First-principles data

NpPd2Ge2 (I4/mmm)
functional: r²SCAN
DOS(E_F) (with SOC): 0.53 per eV per atom

cinnabar-type HgSe (P3221), +1.5% biaxial strain in the (11-20) plane
functional: r2SCAN+D3(BJ)
lowest zone-center optical phonon frequency (negative if imaginary): 29.12 cm-1

HfMoFeCo3Al2 (Pmm2)
functional: GGA-PBEsol
maximum local magnetic moment: 0.84 μB
saturation magnetisation μ_0M_s: 0.34 T
Fermi-level spin polarization magnitude: 90 %
energy of the lowest non-ferromagnetic order relative to the ferromagnetic state: 11 meV per magnetic atom

Fr3NbTeS3 (R3m)
functional: r2SCAN+rVV10
number of electrons in occupied 4d states per Nb atom: 3.9
number of electrons in occupied 5s states per Te atom: 1.8
centre of gravity of the occupied Te 5s states with respect to the top of the valence band: -9.45 eV
number of electrons in occupied 5p states per Te atom: 4.9
centre of gravity of the occupied Te 5p states with respect to the top of the valence band: -0.58 eV
number of electrons in occupied 3p states per S atom: 4.8

rhombohedral RbSmO2(0001) deposited on rhombohedral GeSb2Te4(0001)
functional: r2SCAN+rVV10
work of separation W_sep: 0.29 J m-2
minimum interfacial distance: 3.72 Å
interfacial dipole energy: -2.38 eV

half-Heusler LiAlGe, holes
functional: HSE06 with spin–orbit coupling
maximum S²σ/τ at 300 K for abs(S) ≥ 100 μV/K: 10 ×10¹⁰ W/(m K² s)

rock-salt KI(100) deposited on orthorhombic ScAlN2(110) [wurtzite (10-10)], fit 3
functional: r2SCAN+rVV10
work of separation W_sep: 0.772 J m-2
minimum interfacial distance: 2.68 Å
interfacial dipole energy: -0.393 eV

CeSm4N5 (I4/m)
functional: r²SCAN
closest Ce–N contact distance: 2.45 Å
closest Sm–N contact distance: 2.50 Å

rhombohedral CdCN2(11-20) deposited on perovskite YScO3(001)
functional: r2SCAN+rVV10
work of separation W_sep: 1.40 J m-2
minimum interfacial distance: 2.09 Å
interfacial dipole energy: -0.634 eV

wurtzite ZnO (P63mc), defect pair of an oxygen vacancy and tin on the zinc site
functional: PBE0
E_bind (energy released on pairing) for (Sn(Zn)–V(O))^+2 from Sn(Zn)^+2 + V(O)^0: 1.09 eV

KTl2MoF6 (Fm-3m)
functional: r2SCAN+U
depth of the other spin channel's band edge below the valence band maximum: 2.67 eV
onset of opposite-spin states above the bottom of the conduction band: 0.08 eV

SrMgAg2Zn (C2)
functional: optB88-vdW
density of states within about 0.4 eV of the Fermi energy: 0.484 states/eV per atom

ZrPt7 (I4/mmm)
functional: r²SCAN
DOS at the Fermi level: 0.94 per eV per atom

wolframite-type MnMoO4, temperature: 300
functional: Boltzmann equation in the hybrid HSE06
mean ratio of phonon linewidth to phonon frequency at 300 K from the Boltzmann equation with HSE06 force constants: 3.41 %
coherence (tunnelling) conductivity normalised to total κ_L at 300 K (HSE06 + BTE): 13.19 %

CeOCl (P4/nmm), at 600 K
functional: r2SCAN+U
median mean free path of heat carriers: 4.8 nm
thermal-conductivity-weighted median phonon group velocity: 2.5 km/s
median lifetime of the phonons responsible for heat conduction: 2.3 ps

MnAl6Si2 (10-10) surface (P-62m), 5.9 Å film
functional: PBEsol+DMFT
long-time d-shell moment in the paramagnet (maximum over sites): 1.135 μB
maximum equal-time d-shell moment: 2.084 μB

α-Li2O
functional: LAK
isotropic shear modulus: 73.3 GPa
tensile modulus (isotropic): 173 GPa
elastic stiffness coefficient c11: 223 GPa
elastic stiffness coefficient c12: 22.0 GPa
elastic stiffness coefficient c13: 22.0 GPa
measured: Young's modulus 140 GPa (ceramic), C11 216 GPa, C12 21.5 GPa (300 K, inelastic neutron scattering)

YSbSe4 (P21/m)
functional: r2SCAN+rVV10
density ρ: 5.56 g/cm³
energy above the convex hull of competing phases: 26 meV atom⁻¹
E_coh per atom: 4.01 eV atom⁻¹

Li2VF6 (P42/mnm)
functional: r2SCAN+U
ratio of bulk to shear moduli (K/G): 1.69
longitudinal wave speed c_L: 5.67 km/s
shear-wave speed c_s: 3.26 km/s
average sound velocity: 3.62 km/s
Debye characteristic temperature: 494 K
theoretical minimum κ_L: 1.4 W m-1 K-1

Mg3ZnO4 (P4/mmm), Al on Zn's site, in the growth that favours it most
functional: r2SCAN with HSE06 band edges
defect formation enthalpy with the Fermi energy at midgap: -0.13 eV

Cs2Ba4CuZn4Ge4Si25 (P1)
functional: r²SCAN
average energy of a set of vacancies: 2.02 eV

BiCuS (Pnma)
functional: r²SCAN
plasma frequency ω_p: 0.30 eV
v_F,rms: 2.04 ×10⁵ m/s
lowest free-carrier plasma energy: 0.22 eV
largest principal value of ω_p: 0.36 eV
ρλ product along the best axis: 858 ×10⁻¹⁶ Ω m²

ordered Mg0.75Zn0.25Se (Amm2), +2% biaxial strain in the (010) plane
functional: GGA-PBEsol
energy relative to the unstrained structure: 4.699 meV atom⁻¹
average in-plane normal stress (+ tensile, − compressive): 1.420 GPa

Hf3In2 (R-3m)
functional: HSE
calculated energy gap: 0.00 eV

spinel ZnGa2O4 (110) surface (Fd-3m), half a plane of O termination above half a plane of Ga, half a plane of O and ZnGaO2, from the bulk band edges
functional: r²SCAN
surface ionisation energy: 7.74 eV

CaMgZn2Al (I-4m2), neutral magnesium self-interstitial, 25-atom cell, from the pure elements
functional: r²SCAN
E_f: 1.98 eV

Na2Li2ZnTeO6 (C2)
functional: r²SCAN
number of electrons in occupied 3d states per Zn atom: 9.9
centre of gravity of the occupied Zn 3d states with respect to the top of the valence band: -4.09 eV
number of electrons in occupied 5s states per Te atom: 0.7
centre of gravity of the occupied Te 5s states with respect to the top of the valence band: -9.02 eV
number of electrons in occupied 5p states per Te atom: 1.3
centre of gravity of the occupied Te 5p states with respect to the top of the valence band: -5.10 eV

ScZnGaO4 (R3m), -1.2% biaxial strain in the (0001) plane
functional: r²SCAN
lattice strain perpendicular to the (0001) planes: 1.061 %

Ca2ZnP2 (Cmc21)
functional: r²SCAN
remark: signs depend on the cell's orientation
piezo constant e15: -0.04 C/m²
piezo constant e24: -0.42 C/m²
piezo constant e31: 0.02 C/m²
piezo constant e32: -0.64 C/m²
piezo constant e33: 0.84 C/m²

NaZn2InTe4 (I-42m)
functional: r2SCAN+rVV10
calculated energy gap: 1.48 eV

Ho2(CO3)(OH)4 (P21/c)
functional: r2SCAN+rVV10
hole mass 8° off the a-axis: 4.2 m_0
effective mass of holes in the b direction: 14 m_0
m_h* (8° from c*): 18 m_0

Y4SnSb3 (Pm-3m)
functional: r2SCAN+rVV10
CIELAB lightness L*: 64
a*: 2
b*: -3
CIELAB chroma C*: 4